Simulation summary

## AlPtCaBa in R3m
AM05 results
density of electronic states g(E) within roughly 0.2 eV on either side of the Fermi level: 0.977 states/eV per atom
avg. Fermi velocity v_F: 3.193 10⁵ m/s
free-carrier plasma energy averaged over all directions: 3.495 eV
intraband plasma energy for polarisation parallel to the basal plane: 3.869 eV
Drude plasma energy ħω_p along the c axis: 2.591 eV
orientation-averaged ρλ product: 17.12 10⁻¹⁶ Ω m²

## C26H42N4 in P-1
r²SCAN+rVV10 results
V/N: 8 A^3/atom

## BiMnK in P4/nmm, at 300 kelvin
r²SCAN+rVV10 results
single-grain lattice thermal conductivity κ_l (a axis, 100 nm grain): 2.1 W m-1 K-1
lattice thermal conductivity along the b axis within a single 100 nm grain: 2.1 W m-1 K-1
grain-interior phonon thermal conductivity parallel to c at 100 nm grain size: 0.69 W m-1 K-1

## IrCaO4 in P21
r2SCAN results
calculated energy gap: 0.0 eV

## Al3Cu2Y in P6/mmm
r2SCAN results
remark: metallic, and in good metals electrons carry most of the heat
Wiedemann–Franz electronic thermal conductivity at 300 K: 51 W m-1 K-1
ratio of bulk modulus to shear modulus: 1.38
longitudinal elastic wave velocity (v_l): 6.53 km s⁻¹
transverse wave speed c_T: 3.96 km s⁻¹
Debye-averaged speed of sound: 4.38 km s⁻¹
Debye temperature T_D: 513 K
glass limit of κ_lat: 1.2 W m-1 K-1

## AgGaAl in P3m1
r2SCAN results
ħω_p (intraband, unscreened): 7.71 eV
minimum unscreened ħω_p over polarizations: 5.70 eV
lowest plasmon frequency: 12.38 eV
Q_LSP (−ε′/ε″) at 633 nm: 0.77
solar absorptance α_s (opaque): 21 %
luminous transmittance T_lum for a 10 nm thin film: 13 %

## Li2GaAlSe4 in I-4, at 600 K
r2SCAN results
κ_ph: 4.4 W m-1 K-1
lattice contribution to thermal conductivity in the isotopically pure limit: 4.5 W m-1 K-1
lattice contribution to the thermal conductivity with 100 nm grains: 2.7 W m-1 K-1
lattice heat diffusivity: 2.6 mm²/s
heat capacity at constant volume (C_v): 1.73 MJ/(m³ K)
heat-capacity-weighted mean anharmonic linewidth relative to frequency (%): 3.3

## Si0.0625Ge0.9375/Si on Si(110)
HSE06 + SOC results
conduction band offset of Si with respect to Si0.0625Ge0.9375: -0.139 eV
valence band offset of Si0.0625Ge0.9375 with respect to Si: 1.005 eV
calculated band gap of Si0.0625Ge0.9375: 0.257 eV
calculated band gap of Si: 1.123 eV

## Imm2 SrSi6N8(010) on R-3 SbI3(01-12)
r²SCAN+rVV10 results
work of separation per unit area: 0.504 J/m²
minimum interfacial distance: 2.18 Å
interfacial dipole: 0.592 eV

## GdFeO3-type SrRuO3(010)/tetragonal MgAs4(101) stack
r²SCAN+rVV10 results
remark: this method failed a lab check: work of separation
work of separation per unit area: 1.88 J/m²

## Mg2CrNb2O8 in C2/c
r²SCAN+U results
mean Bader charge on magnesium atoms: 1.75 e
mean Bader charge on chromium atoms: 1.64 e
mean Bader charge on niobium atoms: 2.81 e
mean Bader charge on oxygen atoms: -1.35 e

## CaRh6Sn3Si in P-6m2, 119Sn Mössbauer spectrum
r2SCAN results
Sn IS vs. CaSnO3 or SnO2: 1.66 mm/s
quadrupole splitting ΔE_Q of Sn: -1.13 mm/s
EFG V_zz (Sn): 12.8 ×10²¹ V/m²
EFG asymmetry parameter η at the Sn site: 0.62

## cubic SrF2(110)/cubic FeCo(110) stack
r²SCAN+rVV10 results
remark: this method missed its lab check
static dielectric constant ε_⊥ of the film perpendicular to its plane: 6.39

## AuRb6I2Br3 in C2/m
r²SCAN+rVV10 results
⟨V_Bader⟩(Rb): 30.1 Å3
⟨V_Bader⟩(Au): 55.1 Å3
⟨V_Bader⟩(I): 61.8 Å3
⟨V_Bader⟩(Br): 49.7 Å3

## Ti3O3N2 in Cm
r2SCAN results
number of electrons in occupied 3d states per Ti atom: 2.0
centroid of the occupied Ti 3d PDOS (E_VBM = 0): -3.35 eV
number of electrons in occupied 2p states per O atom: 4.9
centroid of the occupied O 2p PDOS (E_VBM = 0): -3.46 eV
number of electrons in occupied 2p states per N atom: 4.1
centroid of the occupied N 2p PDOS (E_VBM = 0): -2.09 eV

## Zn4Au9Ag2 in P-3m1
r2SCAN results
density of states at the Fermi energy including spin-orbit interaction: 0.29 per eV per atom

## SnScAgSe4 in Imma
r²SCAN+rVV10 results
remark: may be too low, without LO-TO splitting
maximum phonon frequency: 280 cm^-1

## C17H22B10 in P-1
r²SCAN+D3(BJ) results
V/N: 9 A^3/atom
experiment: volume 9.63 Å³/atom (293 K, diffraction)

## C3H5N3O2 in Pna21
r²SCAN+rVV10 results
electron band mass: 6.40 mₑ

## Fm-3m TiN(100) on Fm-3m Cu(110), fit 2
r²SCAN+rVV10 results
work of separation per unit area: 1.73 J/m²
minimum interfacial distance: 2.09 Å
work function of TiN minus that of Cu: -1.68 eV

## dzharkenite (iron diselenide)
r2SCAN results
EFG V_zz (Fe): -4.12 ×10²¹ V/m²
EFG asymmetry parameter η at the Fe site: 0.00
EFG V_zz (Se): 31.5 ×10²¹ V/m²
EFG asymmetry parameter η at the Se site: 0.00

## C2H6ONCl in P21/m
r²SCAN+rVV10 results
V/N: 10 A^3/atom
experiment: volume 10.42 Å³/atom (298 K, diffraction)

## ScLa3Sr3Se8 in R-3m
r²SCAN+rVV10 results
width of the photon-energy range with hyperbolic dispersion: 0.00 eV
mean imaginary part of the interband dielectric function from 800 to 2500 nm: 1.6

## Zn2Ni5FeC2 in I4/mmm
PBEsol results
speed of sound (longitudinal, polycrystalline): 6.511 km s⁻¹
transverse sound velocity v_t of the polycrystalline aggregate: 3.310 km s⁻¹
θ_D^el: 508.6 K

## La6As3TeS2 in C2/m
r²SCAN+rVV10 results
volume-specific absorption cross-section σ_abs/V of a small sphere in H₂O (400–700 nm): 9.1 μm²/μm³
volume-specific absorption cross-section σ_abs/V of a small sphere in H₂O (700–1350 nm): 22 μm²/μm³

## BaBF5 in P21/m
r2SCAN results
calculated energy gap: 8.7 eV

## CrB-type niobium monoboride in Cmcm, under biaxial strain of +4.5% in the (010) plane, other dimensions fixed
HSE06 results
density of electronic states g(E) within roughly 0.2 eV on either side of the Fermi level: 0.208 states/eV per atom
avg. Fermi velocity v_F: 5.770 10⁵ m/s
total energy per atom referenced to zero strain: 92.26 meV per atom
mean in-plane stress σ_∥ (positive = tensile): 26.30 GPa

## distrontium divanadate in C2/m, Mo-for-vanadium substitution (Mo_V)
r²SCAN with HSE06 band edges results
number of unpaired electrons in the +1 charge state: 0.00
number of unpaired electrons in the 0 charge state: 1

## Na6TiO8 in P21/m
r2SCAN results
shear modulus μ: 17 GPa
elastic modulus: 44 GPa

## PdRh6Mo5 in Immm
r2SCAN results
EFG V_zz (Pd): 2.84 ×10²¹ V/m²
EFG asymmetry parameter η at the Pd site: 0.25
size of the Pd NMR quadrupolar coupling C_Q: 45.4 MHz
highest NQR transition frequency for Pd: 13.4 MHz

## Zr3SiO8 in I-42m, N on O's site, site 8i at 0.2 0.2 0.42
r²SCAN with HSE06 band edges results
ZPL energy for electron capture by the 0 charge state: 3.76 eV
reorganisation energy λ for electron capture by a centre of charge 0: 1.35 eV
average vibrational quantum for electron capture by a centre of charge 0: 59 meV
HR factor S, lower limit (e⁻ capture, charge state 0): 22.7
PL band maximum ħω_max for radiative capture of a CBM electron in charge state 0: 2.42 eV

## CsNaMoO4·2H2O in P212121
r2SCAN results
number of electrons in occupied 1s states per H atom: 0.4
centroid of the occupied H 1s PDOS (E_VBM = 0): -6.01 eV